First-principles data

1. ZrRu$_3$Ga$_2$ [P$\bar{3}$m1, No. 164]: r2SCAN quadrupole coupling size (Ga) 0.380 MHz, highest NQR line (Ga) 0.190 MHz
2. MoCr$_5$Ge$_2$ [P$\bar{4}$m2, No. 115]: r2SCAN log moment slope with log volume 11.3, hydrostatic bulk modulus 186 GPa
3. Ba$_2$CaMoO$_6$ [C2/m, No. 12]: r2SCAN quadrupole coupling size (Ca) 0.248 MHz, highest NQR line (Ca) 0.048 MHz, field gradient Vzz (Mo) 0.31 ×10²¹ V/m², field gradient's asymmetry (Mo) 0.31, quadrupole coupling size (Mo) 0.165 MHz, highest NQR line (Mo) 0.049 MHz
4. CeRh$_3$B$_2$ [P6/mmm, No. 191]: r2SCAN nearest neighbours (Rh–B) 2.20 Å, nearest neighbours (Ce–Ce) 3.05 Å
5. C$_6$H$_9$FO$_4$ [P2$_1$2$_1$2$_1$, No. 19]: r2SCAN+rVV10 distance to the next valence band 0.00 eV
6. NiFeGaO$_4$ [P4$_1$22, No. 91]: r2SCAN+U net moment 0.00 μB per atom
7. Hg$_2$Cd$_2$Se$_3$Te [Pm, No. 6], under biaxial strain of +1.5% in the (100) plane: Stillinger-Weber (force field) volume 29.9 Å³ per atom
8. Fe$_2$Cr$_3$O$_{12}$ [R$\bar{3}$, No. 148]: r2SCAN+U volume 15.1 Å³ per atom
9. Y$_3$Au$_4$Si$_2$ [C2/m, No. 12]: r2SCAN width of hyperbolic range 0.00 eV, mean interband ε2 from 800 to 2500 nm 38
10. Ca$_2$Pt$_4$Ga$_3$Sn [P$\bar{4}$m2, No. 115]: r2SCAN reflectance (450 nm) 54 %, reflectance (550 nm) 68 %, reflectance (633 nm) 68 %, reflectance (650 nm) 68 %
11. Cd$_2$SeS [P3m1, No. 156], (1,1) superlattice: PBEsol+D3(BJ) bulk modulus 62 GPa
12. HgIn$_2$S$_4$ [I$\bar{4}$, No. 82]: PET-OMat-S (machine-learned potential) volume 27.2 Å³ per atom [observed: HgIn2S4 (Fd-3m): volume 22.57 Å³/atom (diffraction)]
13. Pd$_6$AgBi$_2$ [C2/m, No. 12]: r2SCAN interband ε2 (3 eV) 12, interband ε2 (5 eV) 6.7
14. KGdW2O8 [C2/c]: r2SCAN mean phonon frequency (K) 117 cm-1, mean phonon frequency (Gd) 135 cm-1, mean phonon frequency (W) 202 cm-1, mean phonon frequency (O) 461 cm-1
15. Ba3Te2S [P-3m1]: HSE06 calculated least direct gap 2.67 eV, calculated band gap with spin-orbit coupling 2.03 eV, calculated least direct gap with spin-orbit coupling 2.48 eV
16. CuScOSe [P4/nmm, No. 129], (102) face, terminated by CuO over Se: r2SCAN outer atoms move out from slab middle (O) -0.06 Å, outer atoms move out from slab middle (Cu) -0.56 Å
17. Ba$_5$Ru$_2$O$_9$(O$_2$) [C2/c, No. 15]: r2SCAN nearest neighbours (O–O) 1.49 Å, nearest neighbours (Ru–O) 1.88 Å, nearest neighbours (Ba–O) 2.59 Å
18. PbO [Imm2]: HSE06 calculated band gap 2.00 eV [observed: PbO (phase not stated): band gap 1.9 eV (298 K)]
19. Ag$_3$SeF$_2$ [P2$_1$/c, No. 14]: r2SCAN+rVV10 calculated band gap 0.54 eV
20. C$_{18}$H$_{26}$ [P$\bar{1}$, No. 2]: r2SCAN+rVV10 mean Bader basin volume (C) 9.4 Å³, mean Bader basin volume (H) 6.5 Å³
21. La2Ti3O9 [C2/m], (11-1) surface, ending in half a plane of O over LaTi2O2, 4 O and La2Ti2O2, from the bulk band edges: HSE06 surface ionization energy 7.59 eV
22. Sc$_2$PtAuGe$_2$ [P3m1, No. 156]: r2SCAN permittivity at 633 nm (ε1) 15, permittivity at 633 nm (ε2) 21
23. SrCuH3 [Cmc21]: r2SCAN volume 12.3 Å³ per atom
24. Li$_2$HfF$_6$ [P$\bar{3}$1m, No. 162], S substitutional on F ($\mathrm{S_{F}}$): HSE06 (remark: further charges may be stable) transition level above valence band (0/-1) 5.21 eV, transition level below conduction band (0/-1) 4.69 eV
25. cinnabar-type HgSe, +1.2% shear, axes [11$\bar{2}$0] and [1$\bar{1}$00]: evGW@r2SCAN calculated band gap 1.70 eV [observed: unstrained HgSe (F-43m): band gap 0.0 eV (zero-gap material)]
26. SnZnSe$_2$ [R3m, No. 160], at a pressure of 1 GPa: rVV10 (remark: without LO-TO splitting) top optical phonon 229 cm⁻¹
27. HfCo$_6$Ge$_6$ [P6/mmm, No. 191], (10$\bar{1}$1) face, terminated by a half-occupied layer of Hf over Ge: r2SCAN outer atoms move out from slab middle (Hf) -0.36 Å
28. IrPtB [Fdd2, No. 43], (101) face: r2SCAN surface energy 1.72 J/m²
29. SrNiGe [Pnma, No. 62]: r2SCAN resistivity times mean free path along worst axis 51.8 ×10⁻¹⁶ Ω m²
30. GeSi$_3$ [P$\bar{4}$m2, No. 115], Ge-site vacancy ($\mathrm{V_{Ge}}$): r2SCAN with HSE06 band edges unpaired electrons (charge 0) 0.00, unpaired electrons (charge -1) 1
31. Ta$_4$Mn$_3$Fe [Pmmm, No. 47]: r2SCAN plasma frequency 4.07 eV, rms Fermi velocity 4.39 ×10⁵ m/s, resistivity times mean free path 15.2 ×10⁻¹⁶ Ω m², lowest plasma frequency 3.77 eV, highest plasma frequency 4.32 eV, resistivity times mean free path along best axis 11.9 ×10⁻¹⁶ Ω m²
32. Fr$_2$K$_3$Cl$_5$ [C2/m, No. 12]: PET-MAD-S 1.6 (machine-learned potential) lowest optical phonon at the zone centre (negative if imaginary) 26.71 cm⁻¹